Calculated properties

At the r²SCAN+U level, NaFe11O16 [P1] shows a net magnetic moment μ of 0.00 μ_B/atom. At the r2SCAN level, La2Ir3Si5 [Ibam] shows a formation energy of -1.02 eV per atom. At the r2SCAN level, HfNbC2 [P4/mmm] shows a Debye temperature (elastic) of 644.4 K. At the PBEsol level, Li2MgSiO4 [I-42m] shows a formation energy of -2.62 eV per atom. At the r2SCAN level, Tc2NiBe3 [P63/mmc] shows a formation energy of -0.40 eV per atom. At the diode avalanche simulation with ionisation coefficients from HSE06-matched PBE bands and PBE phonons level, an Al2Ga2As3Sb region 1.12 µm thick with a doping level of 1 × 10¹⁵ cm⁻³ shows a breakdown voltage of 37.6 V. In the lab, LaCoO3 (Pm-3m) shows a volume of 11.15 Å³/atom (diffraction). According to r2SCAN, LaCoO3 [Imma] (no spin) has a volume of 11.0 Å³ per atom. At the r2SCAN level, Fe2Ni3Si [R-3m] shows a volume of 11.5 Å³ per atom.